When intermetallic BaPd4Bi2 (space group I4/mcm) is calculated with r²SCAN, the ε_2 at 3 eV excluding the intraband (Drude) term is 11 and the ε_2 at 5 eV excluding the intraband (Drude) term is 7.0.
We ran r²SCAN on LaTa2Co9 (space group R-3m) and found that its largest local spin moment inside an integration sphere is 1.70 Bohr magnetons.
We ran r²SCAN on CsK2Cl3 (cesium potassium chloride) (space group P-3m1) and found that its frequency of the lowest Γ-point optical mode (negative values denote imaginary frequencies) is 54.65 cm-1, its direction-averaged optical dielectric constant is 2.299, its long-wavelength index of refraction (isotropic average) is 1.516 and its extraordinary minus ordinary refractive index is 0.005.
When intermetallic Fe8Al (space group I4/mmm) is calculated with r²SCAN, the nearest-neighbour spacing d(Fe–Fe) is 2.42 angstrom and the distance between the nearest iron and aluminum atoms is 2.53 angstrom.
When RbVF4 (rubidium vanadium fluoride) (space group Cmmm) is calculated with r2SCAN+U, the average Bader charge of Rb is 0.93 e, the average Bader charge of V is 2.14 e and the average Bader charge of F is -0.77 e.
We ran GGA-PBEsol on intermetallic Mo2Ru7Co3 (space group Pm) and found that its electronic DOS in a window of about ±0.4 eV centered on the Fermi energy is 0.916 states/eV per atom, its degree of spin polarisation around E_F is -0.49 %, its arithmetic mean of the Voigt and Reuss shear moduli is 171.7 GPa, its polycrystalline Young's modulus (Hill) is 435.5 GPa, its maximum site-projected spin moment is 0.520 Bohr magnetons and its ν_H is 0.268.
We ran r²SCAN on intermetallic Ba2MgPt2In3 (space group Cm) and found that its DOS at E_F with SOC is 0.43 per eV per atom.
We ran r²SCAN on the (10-14) surface of intermetallic Zr2NiAl3 (space group R-3m) and found that its surface energy γ is 2.0 J/m^2.
We ran r2SCAN+rVV10 on CaSnSe2 (space group R-3m) and found that its magnetization M is 0.0 Bohr magnetons per atom.
When intermetallic Ag2InGa2 (space group C2/m) is calculated with r²SCAN, the gallium electric field gradient (V_zz) is 4.06 ×10²¹ V/m², the asymmetry parameter of the electric field gradient at Ga is 0.60, the magnitude of the Ga quadrupole coupling constant is 16.8 MHz and the highest Ga NQR frequency is 8.89 MHz.
When intermetallic HfNb2Mo3 (space group P4/mmm) is calculated with r²SCAN, the plasma frequency ω_p is 6.81 eV, the rms Fermi velocity ⟨v_F²⟩^(1/2) is 5.59 ×10⁵ m/s, the resistivity–mean free path product (ρλ) is 6.63 ×10⁻¹⁶ Ω m², the minimum plasma frequency is 5.68 eV, the max. plasma freq. is 7.31 eV and the ρλ along the most favorable axis is 5.79 ×10⁻¹⁶ Ω m².
When NiRuSe4 (space group P21/c) (at 300 K) is calculated with r²SCAN, the single-grain lattice thermal conductivity κ_l (a axis, 100 nm grain) is 6.5 W m⁻¹ K⁻¹, the intragranular κ_lat along the b axis (grain size 100 nm) is 7.5 W m⁻¹ K⁻¹ and the phonon thermal conductivity in the c direction inside one 100 nm grain is 7.6 W m⁻¹ K⁻¹.
When RbCe2Cl6 (rubidium cerium chloride) (space group C2/c) is calculated with r2SCAN+U, the avg. Bader vol. (Rb) is 28.0 Å³, the avg. Bader vol. (Ce) is 21.0 Å³ and the avg. Bader vol. (Cl) is 31.2 Å³.
We ran r2SCAN with HSE06 band edges on a crystalline Mo3Ru/a-ZrO2 gate stack (remark: a learned potential made the glass; doubtful) and found that its Schottky barrier to the valence band is 3.614 eV.
We ran r2SCAN+rVV10 on the (11-1) surface of AgBS2 (space group C2/c) (outermost layer S, subsurface B) and found that its surface energy γ is 0.4 J/m^2.
When α-BaZn2P2 is calculated with r²SCAN, the energy spacing of the two uppermost valence bands is 0.04 eV.
When AgAuF4(110)/MgSiAs2(110) is calculated with r2SCAN+rVV10, the work of interfacial separation is 2.27 J/m^2, the minimum distance across the interface d_min is 1.61 angstrom and the interfacial dipole is -0.09 eV.
We ran a dielectric-dependent hybrid + spin-orbit coupling on the La0.5Bi0.5Ga0.75Sc0.25O3/CaSnO3 interface grown on La0.5Bi0.5Ga0.75Sc0.25O3(001) and found that its valence band offset of La0.5Bi0.5Ga0.75Sc0.25O3 with respect to CaSnO3 is 1.582 eV, its computed E_g(La0.5Bi0.5Ga0.75Sc0.25O3) is 3.954 eV and its computed E_g(CaSnO3) is 5.110 eV.
We ran r²SCAN on Sr2LuNbO6 double perovskite (evaluated at temperature T = 300 K) and found that its force from third-order IFCs as % of that from second-order IFCs at classical thermal displacements is 15, its Γ_4ph as a percentage of Γ_total for heat-carrying phonons is 12 and its coherence contribution to lattice thermal conductivity in percent is 15.
In experiments on Ni (Fm-3m), the saturation moment per atom is 0.604 μB (fcc). We ran MS2 on Ni (space group Fm-3m) and found that its magnetization M is 0.8 Bohr magnetons per atom.
When HfVSe4 (hafnium vanadium selenide) (space group C2/m) is calculated with r2SCAN+rVV10, the heat of formation is -1.1 eV per atom.
We ran r2SCAN+rVV10 on La4P3 (lanthanum phosphide) (space group R-3m) and found that its absorption cross section per unit volume of a small sphere in water from 400 to 700 nm is 12 μm²/μm³ and its absorption cross section per unit volume of a small sphere in water from 700 to 1350 nm is 11 μm²/μm³.
Experimentally, ZnSnP2 (I-42d) has a thermal conductivity of 4.2 W/(m K) (polycrystal, 300 K, flash thermal diffusivity). We ran r²SCAN on zinc tin phosphide (ZnSnP2) (space group P-4m2) (evaluated at temperature T = 300 K) and found that its κ_lat is 48 W m⁻¹ K⁻¹, its κ_L (isotopically pure) is 57 W m⁻¹ K⁻¹, its lattice contribution to the thermal conductivity with 100 nm grains is 14 W m⁻¹ K⁻¹, its phonon thermal diffusivity D_ph is 29 mm²/s, its isochoric heat capacity Cv is 1.64 MJ/(m³ K) and its heat-capacity-weighted relative anharmonic linewidth (% of phonon frequency) is 0.36.
We ran SevenNet-l3i5 (machine-learned potential) on Na2YSbO4 (space group P2/m) and found that its V/N is 14 Å3/atom.